Reported measurements

Experiment gives SrS (Fm-3m, Z = 4) a unit cell volume of 218.1 Å³.
Experiments find that PH3O4 (P212121, 64 atoms per cell, 295 K, diffraction) has a unit cell volume of 547.2 Å³.
Experiments find that Li2AlBO4 (P21/c, Z = 4, 293 K, diffraction) has a unit cell volume of 325.8 Å³.
Experiment gives AlAgO2 (R-3m, hexagonal axes, 12 atoms per cell, powder) a unit cell volume of 132.1 Å³.
Experiments find that Nb3Al (A15, Pm-3n, 8 atoms per cell, filaments in reacted powder-metallurgy wire, probably off-stoichiometric or oxygen-containing, X-ray diffraction) has a unit cell volume of 140.4 Å³.
Experiments find that Ca2PdGe3 (P6/mmm, 12 atoms per cell) has a unit cell volume of 261.5 Å³.
Experiment gives GaV3 (A15, Pm-3n, Z = 2) a unit cell volume of 111.7 Å³.
Experiments find that CaCrO4 (I41/amd, Z = 4, diffraction) has a unit cell volume of 333.2 Å³.
Experiment gives BPO4 (tetragonal, ordered low-cristobalite superstructure, I-4, 12 atoms per cell, 293 K, powder X-ray diffraction with LaB6 standard) a unit cell volume of 125.3 Å³.
Experiments find that Dy2Ge2O7 (P41212, Z = 4) has a unit cell volume of 579.5 Å³.
Experiments find that NbAs (I41md, Z = 4, single crystal, 295 K, single-crystal X-ray diffraction) has a unit cell volume of 138.9 Å³.
Experiment gives SiO2 (P3221, 9 atoms per cell, 298 K, X-ray diffraction) a unit cell volume of 113 Å³.
Experiments find that Co2MnSn (L21, Fm-3m, Z = 4, 298 K) has a unit cell volume of 216 Å³.
Experiments find that Ba2HoNbO6 (Fm-3m, Z = 4, polycrystal, powder X-ray diffraction) has a unit cell volume of 601 Å³.
Experiment gives CsHgCl3 (Pm-3m, 5 atoms per cell, diffraction) a unit cell volume of 161 Å³.
Experiments find that BiSeClO3 (P212121, Z = 4, single crystal, 295 K, single-crystal X-ray diffraction) has a unit cell volume of 438.5 Å³.
Experiments find that RuO2 (tetragonal, TiO2 type, P42/mnm, 6 atoms per cell) has a unit cell volume of 63.63 Å³.
Experiments find that Mn5C2 (C2/c, 28 atoms per cell, 298 K, diffraction) has a unit cell volume of 270.4 Å³.
Experiments find that BaCe2CoS5 (I4/mcm, Z = 4, diffraction) has a unit cell volume of 845 Å³.
Experiment gives Cs2ZrF6 (P-3m1, Z = 1, diffraction) a unit cell volume of 178.3 Å³.
Experiment gives NaIrO3 (post-perovskite (CaIrO3 type), Cmcm, 20 atoms per cell, Cmcm setting, synchrotron powder XRD) a unit cell volume of 225.9 Å³.
Experiments find that NaNO3 (soda niter (calcite type), R-3c, hexagonal axes, Z = 6, 298 K, X-ray diffraction) has a unit cell volume of 374.6 Å³.
Experiment gives Sr4Cl6O (P63mc, 22 atoms per cell, 293 K, diffraction) a unit cell volume of 557.3 Å³.
Experiments find that SiO2 (β-quartz, P6222, Z = 3, high-temperature phase) has a unit cell volume of 117.9 Å³.